DFT results

TlPbPmBr6 (P-31c) by DFT-HSE06 (remark: 4f levels left out) -> calculated band gap 4.29 eV
Hf3Ir2RhAl3 (P-62m), (10-10) surface, 12.4 Å film by DFT (LDA) -> calculated band gap 0.00 eV
Nb6C (P2_1/m) by DFT-r2SCAN -> calculated band gap 0.00 eV
UGe2 (Cmmm), +4.5% biaxial strain in the (100) plane, other dimensions held by DFT-r2SCAN -> calculated band gap 0.00 eV; vs observed: unstrained UGe2 (Cmmm): band gap 0 eV (a metal, no gap)
Ir2(SO4)3 (R-3) by DFT-HSE06 -> calculated band gap 3.94 eV
MnAl2O4 (Imma) by DFT-HSE06 -> calculated band gap 3.14 eV
K2AgAsCl6 (R-3) by r²SCAN+rVV10 -> calculated band gap 1.79 eV
C6H10CuN2O6S (P-1) by DFT-HSE06 -> calculated band gap 3.59 eV
In3Al2N3As2 (R3m) by r²SCAN+D3(BJ) -> calculated band gap 0.00 eV
Ti6CCl12 (P1) by r²SCAN+U -> calculated band gap 1.23 eV
AuGa4S7 (Pmn2_1) by DFT-HSE06 -> calculated band gap 0.62 eV
InSiS3 (P-31m), +2% [1-100] uniaxial strain by HSE06+D3 -> calculated band gap 2.22 eV